Simulation summary

ScSeCl (Pmmn, no. 59) by rVV10 → atomic volume 25 Å³ per atom
AgIrRh4Ni2Al8 (Imm2) by PBEsol → atomic volume 13 Å³ per atom
NiCO3 (R-3c) by r2SCAN+D3 (remark: D3 may have made this false) → atomic volume 9 Å³ per atom; vs experiment: volume = 8.98 Å³/atom (diffraction)
La8Co3Rh (Cm, no. 8) by r2SCAN → atomic volume 33 Å³ per atom
Ba2MgSbAs (Cmc2_1, no. 36) by r2SCAN+rVV10 → atomic volume 35 Å³ per atom
La2FePt3Si4 (P-4m2, no. 115) by r2SCAN → atomic volume 18 Å³ per atom
Ba3Ti2O7 (Fmm2, no. 42) by r2SCAN → atomic volume 14 Å³ per atom
AcKSe2 (R-3m, no. 166), -3% (0001) biaxial strain by optB88-vdW → atomic volume 33 Å³ per atom
Hf6Al6N (Fd-3m, no. 227) by r2SCAN → atomic volume 17 Å³ per atom
Ni3Ag6In2 (C2/m, no. 12) by r2SCAN+rVV10 → atomic volume 16 Å³ per atom
zinc blende CuCl by PBE+D3 → atomic volume 19 Å³ per atom; vs experiment: volume = 19.90 Å³/atom (diffraction)
BaAg2GeAs (I4mm) by r2SCAN → atomic volume 23 Å³ per atom